DFT results

r²SCAN predicts that the (001) facet of GaTh2Hf3N3 [Cmcm, No. 63] has a surface energy γ of 1.83 J m⁻². r2SCAN+rVV10 predicts that Sb4Te3 [R-3m, No. 166] (at a temperature of 300 K) has a median mean free path Λ of thermal energy carriers of 10 nm, a median group velocity of heat-carrying phonons of 1.2 km s⁻¹ and a median relaxation time of heat-carrying phonons of 7.8 ps. HSE06 gives FeSbO2 [R-3m, No. 166] a maximum absolute site-projected moment within Fe spheres of 3.96 μB and a maximum absolute site-projected moment within O spheres of 0.22 μB. r²SCAN gives CuHg2InS4 [I-4, No. 82] a formation energy from the elements of -0.43 eV/atom. r2SCAN+rVV10 shifted to the HSE06 gap predicts that Rb3MnSc3S8 [R-3m, No. 166] has a calculated absorption edge offset above Eg of 0.43 eV, an α_dir(589 nm) of 8.0 per μm and an ideal solar cell efficiency for a 0.5 μm thick absorber with direct absorption only of 24.1 %. In experiments on KHF2 (I4/mcm), the formation enthalpy is -927.8 kJ/mol (298.15 K, evaluated thermochemical table). revTPSS gives tetragonal potassium bifluoride a formation energy from the elements of -2.16 eV/atom. r²SCAN predicts that Hf2CoNi6 [C2/m, No. 12] has an average Hf Bader charge of 1.65 e, an average Co Bader charge of -0.29 e and an average Ni Bader charge of -0.50 e. r2SCAN+rVV10 gives Cs2Gd7SiCl18 [R-3, No. 148] a spontaneous magnetization of 0.11 T.